First-principles data

Cs₄AuCuAs₂ (space group C2/m) by r2SCAN meta-GGA -> lattice constant a 7.794 Å, lattice constant b 11.20 Å, lattice constant c 6.572 Å, density 5.454 g/cm³, mean distance to the nearest neighbour 3.009 Å, β of the conventional cell 90.85 °
In3Al3As4Sb2 (space group Cm) by r2SCAN meta-GGA -> lattice constant a 15.86 Å, lattice constant b 4.260 Å, lattice constant c 10.22 Å, density 4.843 g/cm³, mean distance to the nearest neighbour 2.555 Å, β of the conventional cell 105.8 °
alpha-Ti (space group P63/mmc), +1% uniaxial strain along [0001] by DFT (PBEsol) -> lattice constant a 2.893 Å, lattice constant c 4.632 Å, density 4.734 g/cm³, mean distance to the nearest neighbour 2.855 Å, shortest distance from Ti to its first shell of neighbours 2.855 Å, longest distance from Ti to its first shell of neighbours 2.893 Å [experimental value: unstrained Ti (P63/mmc): density 4.5 g/cm³ (298 K); unstrained Ti (hcp, P63/mmc): a = 2.95, c = 4.67 Å]
ordered AlAs₀.₇₅Sb₀.₂₅ (space group Cm) by r2SCAN meta-GGA -> lattice constant a 13.46 Å, lattice constant b 8.188 Å, lattice constant c 9.776 Å
MnFe₂Al₃ (space group Cmmm), at 4 GPa by DFT (PBEsol) -> lattice constant a 3.993 Å, lattice constant b 12.06 Å, lattice constant c 2.895 Å, density 5.899 g/cm³, mean distance to the nearest neighbour 2.443 Å, shortest distance from Mn to its first shell of neighbours 2.466 Å
ordered Ba₃Si₀.₅Ge₀.₅O (space group I4̄2m), -3% uniaxial strain along [110] by r2SCAN meta-GGA -> lattice constant a 7.478 Å, lattice constant c 10.86 Å, density 5.235 g/cm³, mean distance to the nearest neighbour 2.838 Å, shortest distance from Ge to its first shell of neighbours 3.416 Å, longest distance from Ge to its first shell of neighbours 3.739 Å
Ti2CdI4 (space group C2/m), -0.8% biaxial strain in the (001) plane by r2SCAN meta-GGA -> lattice constant a 19.81 Å, lattice constant b 3.705 Å, lattice constant c 6.694 Å, density 4.841 g/cm³, mean distance to the nearest neighbour 2.925 Å, shortest distance from Cd to its first shell of neighbours 3.705 Å
VCoNiSi₃ (space group R3m) by HSE06 hybrid DFT -> lattice constant a 3.774 Å, lattice constant c 18.69 Å, density 5.463 g/cm³, mean distance to the nearest neighbour 2.299 Å, mean distance from Co to its 8 nearest neighbours 2.303 Å
Mn2AlB2 MAB phase (space group Cmmm), +2% biaxial strain in the (001) plane by r2SCAN meta-GGA -> lattice constant a 2.926 Å, lattice constant b 11.26 Å, lattice constant c 2.792 Å, density 5.722 g/cm³, mean distance to the nearest neighbour 2.021 Å, shortest distance from B to its first shell of neighbours 1.767 Å [experimental value: Mn2AlB2 (orthorhombic Fe2AlB2-type MAB phase, Cmmm): a = 2.918, b = 11.038, c = 2.893 Å (single crystal, on the paper's own axes)]
calciotantite (CaTa₄O₁₁) by BLYP -> lattice constant a 6.338 Å, lattice constant c 12.434 Å [experimental value: a = 6.217, c = 12.271 Å (X-ray diffraction)]
ZrTiN2 (space group P4mm), C substituting for N (site 3 of 6), 1 in 24 by r2SCAN meta-GGA -> lattice constant a 3.145 Å, lattice constant c 13.30 Å, mean distance from the doped site to its 6 nearest neighbours 2.241 Å, change in volume per atom 0.325 %
ordered Ca₃Sn₀.₅Si₀.₅O (space group P4/mmm), +2.4% biaxial strain in the (110) plane by r2SCAN meta-GGA -> lattice constant a 6.788 Å, lattice constant c 4.877 Å, density 3.100 g/cm³, mean distance to the nearest neighbour 2.592 Å, shortest distance from Si to its first shell of neighbours 3.327 Å, longest distance from Si to its first shell of neighbours 3.473 Å
ordered Si₀.₅Sn₀.₅ (space group P6₃mc), +3% biaxial strain in the (0001) plane by r2SCAN meta-GGA -> lattice constant a 4.364 Å, lattice constant c 6.928 Å, density 4.266 g/cm³, mean distance to the nearest neighbour 2.627 Å, shortest distance from Si to its first shell of neighbours 2.627 Å, longest distance from Si to its first shell of neighbours 2.655 Å
CuInSe₂ (space group R3̄m), +3% biaxial strain in the (0001) plane by r2SCAN meta-GGA -> lattice constant a 3.986 Å, lattice constant c 18.27 Å, density 6.666 g/cm³, mean distance to the nearest neighbour 2.728 Å, shortest distance from In to its first shell of neighbours 2.828 Å, longest distance from In to its first shell of neighbours 2.828 Å [experimental value: unstrained CuInSe2 (I-42d): density 5.75 g/cm³]
BaCaNi (space group P2₁/m), +1% uniaxial strain along [100] by r2SCAN meta-GGA -> lattice constant a 6.187 Å, lattice constant b 4.178 Å, lattice constant c 8.363 Å, density 3.687 g/cm³, mean distance to the nearest neighbour 2.812 Å, shortest distance from Ni to its first shell of neighbours 2.421 Å
SbTe (space group P3̄m1), Pt-on-Sb substitution (site 3 of 3), 1 in 18 by r²SCAN+D3(BJ) -> lattice constant a 4.252 Å, lattice constant c 23.83 Å, mean distance from the doped site to its 3 nearest neighbours 2.695 Å, change in volume per atom -2.885 %
Ba₂CN₂I₂ (space group C2/m) by r2SCAN meta-GGA -> lattice constant a 10.83 Å, lattice constant b 4.821 Å, lattice constant c 8.101 Å, density 4.482 g/cm³, mean distance to the nearest neighbour 2.326 Å, β of the conventional cell 95.25 °
Sr2NiZn2P3 (space group P63/mmc) by r2SCAN meta-GGA -> lattice constant a 4.012 Å, lattice constant c 23.16 Å
rocksalt LaN by optB88-vdW -> lattice constant a 5.300 Å [experimental value: a = 5.28 Å (rock-salt)]
27H-SiC by HSE06 hybrid DFT -> lattice constant a 3.073 Å, lattice constant c 67.86 Å, density 3.238 g/cm³, mean distance to the nearest neighbour 1.882 Å, shortest distance from Si to its first shell of neighbours 1.881 Å, longest distance from Si to its first shell of neighbours 1.890 Å [experimental value: a = 3.079, c = 67.996 Å (27H); SiC (moissanite, P63mc): density 3.22 g/cm³ (synthetic)]
Mg₃N₂ (space group P3̄m1), +1.5% biaxial strain in the (11-20) plane by HSE06 hybrid DFT -> lattice constant a 3.442 Å, lattice constant c 5.729 Å, density 2.887 g/cm³, mean distance to the nearest neighbour 2.122 Å, shortest distance from Mg to its first shell of neighbours 2.051 Å, longest distance from Mg to its first shell of neighbours 2.460 Å [experimental value: unstrained Mg3N2 (body-centred cubic, Ia-3): density 2.71 g/cm³]
Fe₃Pt₂Ni₅ (space group P4/mmm) by DFT (PBEsol) -> lattice constant a 2.578 Å, lattice constant c 17.65 Å, density 12.04 g/cm³, mean distance to the nearest neighbour 2.495 Å
Pb₃Si₁₃ (space group R3m), at 2 GPa by r2SCAN meta-GGA -> lattice constant a 3.986 Å, lattice constant c 79.02 Å, density 4.522 g/cm³, mean distance to the nearest neighbour 2.384 Å, shortest distance from Si to its first shell of neighbours 2.316 Å, longest distance from Si to its first shell of neighbours 2.635 Å
LiGeSe2 (space group P-1), Te substituting for Se (site 3 of 6), 1 in 24 by HSE06 hybrid DFT -> lattice constant a 6.943 Å, lattice constant b 8.786 Å, lattice constant c 10.79 Å, mean distance from the doped site to its nearest neighbour 2.504 Å, change in volume per atom 1.212 %
orthorhombic CsPbBr₃ (space group Pnma) by r²SCAN-L -> lattice constant a 8.494 Å, lattice constant b 11.790 Å, lattice constant c 8.036 Å [experimental value: a = 8.258 Å (powder XRD, on the paper's own axes)]
Sc2NiIr (space group Cmmm) by r2SCAN meta-GGA -> lattice constant a 6.389 Å, lattice constant b 6.415 Å, lattice constant c 3.157 Å, density 8.748 g/cm³, mean distance to the nearest neighbour 2.759 Å, mean distance from Ni to its 8 nearest neighbours 2.760 Å
Cd5Cu (space group P4/mmm) by r2SCAN meta-GGA -> lattice constant a 3.099 Å, lattice constant c 12.34 Å, density 8.765 g/cm³, mean distance to the nearest neighbour 2.928 Å, shortest distance from Cu to another atom 2.757 Å
Li2CdSnS3Se (space group Cm) by HSE06 hybrid DFT -> lattice constant a 8.133 Å, lattice constant b 8.064 Å, lattice constant c 7.019 Å, density 3.707 g/cm³, mean distance to the nearest neighbour 2.444 Å, β of the conventional cell 125.2 °
ordered Ga₀.₂₅Al₀.₇₅N (space group P3m1), +0.75% uniaxial strain along [0001] by r2SCAN meta-GGA -> lattice constant a 3.121 Å, lattice constant c 10.15 Å, density 4.010 g/cm³, mean distance to the nearest neighbour 1.902 Å, shortest distance from Al to its first shell of neighbours 1.895 Å, longest distance from Al to its first shell of neighbours 1.903 Å
ordered PtSe₁.₈Te₀.₂ (space group Cm), -1.2% uniaxial strain along [001] by r²SCAN+D3(BJ) -> lattice constant a 12.34 Å, lattice constant b 3.783 Å, lattice constant c 13.87 Å, density 9.468 g/cm³, mean distance to the nearest neighbour 2.520 Å, shortest distance from Pt to its first shell of neighbours 2.505 Å
RbBa₂P₅O₁₅ (space group Pc) by r2SCAN meta-GGA -> lattice constant a 8.716 Å, lattice constant b 7.334 Å, lattice constant c 13.935 Å, cell angle β 128.48 degrees
AgInGa₅ (space group P4/mmm) by r2SCAN meta-GGA -> lattice constant a 4.083 Å, lattice constant c 8.305 Å, density 6.853 g/cm³, mean distance to the nearest neighbour 2.889 Å, shortest distance from Ag to its first shell of neighbours 2.880 Å, longest distance from Ag to its first shell of neighbours 2.887 Å